Calculated properties

crystal; space group; functional; volume [Å^3/atom]; experiment
Na2CdGe2S6; Cc; vdW-DF3-opt2; 24; volume 23.99 Å³/atom (296 K, diffraction)
Zn2Pd6As; #136; r2SCAN meta-GGA; 15; -
PdPtNiGa; P4/nmm; MACE-MPA-0 (machine-learned potential); 14; -
CuLi3S2; #72; r2SCAN meta-GGA; 16; -
Fe2SmBaO5; #123; r²SCAN+U; 13; -
Bi2Ba2O7; #74; r2SCAN meta-GGA; 16; -
Cu3YS3; #162; r2SCAN meta-GGA; 17; -
PtMoHf2; #123; PET-MAD-S 1.6 (machine-learned potential); 18; -
ScCoO3; #73; r2SCAN meta-GGA; 11; -
ordered Ta2.5Nb2.5Mn; #47; r2SCAN meta-GGA; 17; -
BiMgAu; #156; GGA-PBEsol; 23; -
C14H16O; #2; r²SCAN+rVV10; 8; -